Simulation summary

- α-KLuW$_{2}$O$_{8}$: r2SCAN meta-GGA atomic volume 12.8 A^3/atom [experiment: volume = 12.78 Å³/atom (293 K, diffraction)]
- NbW$_{2}$Al$_{6}$ (No. 21), at 6 GPa: CHGNet 0.3.0 (machine-learned potential) atomic volume 15.1 A^3/atom
- LaIr2Zn9 (I41/amd): r2SCAN meta-GGA atomic volume 15.9 A^3/atom
- LiNpVO6 (P-1): r2SCAN meta-GGA atomic volume 14.5 A^3/atom
- BaSrCo$_{2}$O$_{6}$ (No. 123), starting from the P4/mmm structure: r2SCAN meta-GGA atomic volume 11.5 A^3/atom
- Ba3Ni2O6 (I4/mmm): r2SCAN meta-GGA atomic volume 14.9 A^3/atom
- Ca$_{4}$AsSbO (No. 107), ε$_{biax}$ = -0.8% in the (100) plane: DFT (PBEsol) atomic volume 23.5 A^3/atom
- YRu$_{3}$B$_{2}$ (No. 191): MS-B86bl atomic volume 13.1 A^3/atom [experiment: volume = 13.13 Å³/atom (diffraction)]
- Sb$_{2}$O$_{2}$S (No. 11): r²SCAN+rVV10 atomic volume 21.2 A^3/atom
- Ba2La2AgAuSe2Te4 (Amm2): PET-OMAD-S (machine-learned potential) atomic volume 30.7 A^3/atom
- MgCo2F6 (R3): r²SCAN+U atomic volume 12.2 A^3/atom
- Ce2Zn (C2/c): r2SCAN meta-GGA atomic volume 24.4 A^3/atom
- Lu$_{2}$MoO$_{6}$ (No. 121): DFT (PBEsol) atomic volume 13.4 A^3/atom
- SiCl$_{2}$F$_{3}$I (No. 64), at 2 GPa: HSE06+D3(BJ) atomic volume 20.0 A^3/atom
- HfTa$_{5}$C$_{5}$ (No. 12): r2SCAN meta-GGA atomic volume 12.1 A^3/atom
- Mg$_{2}$TiSn (No. 123): r2SCAN meta-GGA atomic volume 20.1 A^3/atom
- AgInSe$_{2}$ (No. 38): PET-OMat-S (machine-learned potential) atomic volume 29.3 A^3/atom [experiment: AgInSe2 (I-42d): volume = 27.27 Å³/atom (diffraction)]
- Fe$_{3}$Al$_{2}$Ge$_{3}$ (No. 2): r2SCAN meta-GGA atomic volume 13.5 A^3/atom
- Al$_{4}$BN$_{5}$ (No. 160): DFT (PBEsol) atomic volume 9.6 A^3/atom
- Sm-type Li: MEAM (force field) atomic volume 21.3 A^3/atom [experiment: volume = 21.06 Å³/atom (20 K, diffraction)]
- CaV$_{2}$P$_{2}$ (No. 139): r2SCAN meta-GGA atomic volume 17.0 A^3/atom
- wolframite InTaO$_{4}$: r2SCAN meta-GGA atomic volume 12.1 A^3/atom [experiment: volume = 11.98 Å³/atom (diffraction)]
- TiVWN$_{3}$ (No. 174): DFT (PBEsol) atomic volume 9.2 A^3/atom
- Ga2Al4P5As (P3m1): DFT (PBEsol) atomic volume 20.7 A^3/atom
- Cd5S2Se3 (R3m): r2SCAN meta-GGA atomic volume 27.4 A^3/atom
- Pt10NiPd (C2/m): CHGNet 0.3.0 (machine-learned potential) (remark: doubtful: it relaxed to a cell whose proportions differ from the given one's by over 8%) atomic volume 15.5 A^3/atom
- Y3MnNi8 (R3m): r2SCAN meta-GGA atomic volume 14.3 A^3/atom
- hexagonal Ca2AuZnSn2 (P-6m2): r2SCAN meta-GGA atomic volume 24.9 A^3/atom
- Ba$_{2}$Pt$_{4}$ZnSb$_{3}$ (No. 115): r2SCAN meta-GGA atomic volume 23.4 A^3/atom
- ZnAl$_{2}$Te$_{4}$ (No. 111): PET-MAD-S 1.6 (machine-learned potential) atomic volume 30.8 A^3/atom
- SrNi$_{6}$Si$_{4}$ (No. 187): r2SCAN meta-GGA atomic volume 12.9 A^3/atom
- CdAuSb (P63mc): r2SCAN meta-GGA atomic volume 23.7 A^3/atom